{"compound": "9R-BaGeO₃", "space_group": "R3̄m, #166", "method": "DFT-r2SCAN", "formation enthalpy [eV atom⁻¹]": -2.4}
{"compound": "iron molybdenum oxide FeMoO₃", "space_group": "R3c, #161", "method": "r2SCAN+U", "average volume per atom [A^3/atom]": 11}
{"compound": "rh-In₂O₃", "method": "DFT-PBE", "remark": "doubtful", "static dielectric constant ε_0": 14}
{"compound": "TiMo₃ intermetallic", "space_group": "Cmmm, #65", "method": "PET-OMAD-S (machine-learned potential)", "average volume per atom [A^3/atom]": 15}
{"compound": "zinc-blende AlAs", "system": "at 0.5 GPa", "method": "DFT-r2SCAN", "average volume per atom [A^3/atom]": 23, "expt.": "AlAs (F-43m) at ambient pressure: volume = 22.67 Å³/atom (diffraction)"}
{"compound": "Zr₅NiPb₃ intermetallic", "space_group": "P6₃/mcm, #193", "method": "DFT-r2SCAN", "average volume per atom [A^3/atom]": 22}
{"compound": "V₂OF₃", "space_group": "Amm2, #38", "method": "r2SCAN+U", "largest atom-resolved magnetic moment [Bohr magnetons]": 1.93, "saturation magnetization [T]": 0.83, "ferromagnetic stabilization energy relative to the lowest competing magnetic order [meV per magnetic atom]": 3}
{"compound": "Mn5Fe4Si3", "space_group": "P-3m1", "method": "DFT-r2SCAN", "largest atom-resolved magnetic moment [Bohr magnetons]": 2.96, "saturation magnetization [T]": 0.60, "absolute DOS spin polarization at E_F [%]": 100}
{"compound": "Mn₂RuBe intermetallic", "space_group": "F4̄3m, #216", "method": "DFT-r2SCAN", "formation enthalpy [eV atom⁻¹]": -0.1}
{"compound": "L12 ScAl₃", "method": "PET-OMAD-S (machine-learned potential)", "K_0 [GPa]": 83, "expt.": "bulk modulus = 99 GPa (L1_2, 298 K)"}
{"compound": "PtNiSi4", "space_group": "R-3m", "method": "DFT-r2SCAN", "electronic DOS in a window of about ±0.2 eV centered on the Fermi energy [states/eV per atom]": 0.307}
{"compound": "zinc-blende BP", "system": "+3% biaxial strain in the (001) plane", "method": "PBEsol on HSE06 bands with spin–orbit coupling", "orientation-averaged electron mobility at room temperature [cm2/V·s]": 2120, "mean electron mobility in the plane of strain at room temperature [cm2/V·s]": 2962, "electron mobility μ_⊥ (perpendicular to the strained plane, T = 300 K) [cm2/V·s]": 436.3, "hole mobility at room temperature averaged over x, y and z [cm2/V·s]": 7629, "μ_p (∥ strained plane, avg., 300 K) [cm2/V·s]": 8412, "component of the hole mobility tensor normal to the strained plane at room temperature [cm2/V·s]": 6063, "expt.": "unstrained BP (F-43m): electron mobility = 40 cm²/(V s) (300 K); unstrained BP (adamantine, F-43m): hole mobility = 500 cm²/(V s) (300 K, Hall mobility)"}
{"compound": "ilmenite NaSbO₃", "method": "DFT-r2SCAN", "mass per unit volume [g cm⁻³]": 4.94, "signed distance to the hull of all other phases (positive above) [meV/atom]": -86, "cohesive energy [eV atom⁻¹]": 4.22, "expt.": "density = 4.82 g/cm³ (brizziite, specific gravity)"}
{"compound": "Ho₂MgNi₂ intermetallic", "space_group": "P4/mbm, #127", "system": "element: Mg", "method": "DFT-r2SCAN", "mean screening shift of the Mg 2p3/2 core level [eV]": 0.03}
{"compound": "tin silicide SnSi₂", "space_group": "I4̄m2, #119", "method": "GFN1-xTB (tight binding)", "average volume per atom [A^3/atom]": 25}
{"compound": "NaSrBrCl₂", "space_group": "P6₃mc, #186", "method": "r2SCAN, for one domain at 0 K", "magnitude of the longitudinal piezoelectric coefficient d_33 along c [pC/N]": 68.4}
{"compound": "europium cobalt phosphide EuCo₂P₂", "space_group": "I4/mmm, #139", "method": "DFT-r2SCAN", "mass per unit volume [g cm⁻³]": 7.12, "cohesive energy [eV atom⁻¹]": 4.59, "total DOS at the Fermi energy [per eV per atom]": 0.64}
{"compound": "thorium telluride ThTe", "space_group": "Pm3̄m, #221", "method": "DFT-PBEsol", "electrical resistivity due to phonon scattering at room temperature along the least resistive direction, with spin-orbit interaction [micro-ohm cm]": 8.41, "anisotropy of the resistivity tensor (largest/smallest eigenvalue) with spin-orbit effects": 1, "ρ_ph(77 K) from Ziman's formula (SOC included) [micro-ohm cm]": 1.61, "phonon-limited TCR at room temperature with SOC [% per K]": 0.348, "Drude electron collision time at room temperature with spin-orbit effects included [fs]": 36.2, "PBEsol plasma energy including spin-orbit coupling [eV]": 4.01}
{"compound": "Na3As-type Li₃P", "system": "+1.5% biaxial strain in the (11-20) plane, other dimensions held", "method": "GW (G0W0@PBE)", "calculated E_g^dir [eV]": 2.901}
{"compound": "barium rhodium antimonide BaRh₂Sb₂", "space_group": "I4/mmm, #139", "method": "DFT-r2SCAN", "magnetic moment [Bohr magnetons per atom]": 0.0}
{"compound": "Ba3PbS4", "space_group": "Pm-3m", "method": "DFT-r2SCAN", "ε_∞ (r2SCAN)": 6.36}
{"compound": "CuPH₂", "space_group": "P4₂22, #93", "method": "r2SCAN+rVV10", "calculated energy band gap [eV]": 0.9}
{"compound": "TiGeSb", "space_group": "P4/nmm, #129", "method": "r2SCAN+rVV10", "average volume per atom [A^3/atom]": 19, "expt.": "volume = 18.76 Å³/atom (295 K, diffraction)"}
{"compound": "rock-salt MgSe", "method": "DFT-PBE", "electron band mass [m₀]": 0.28}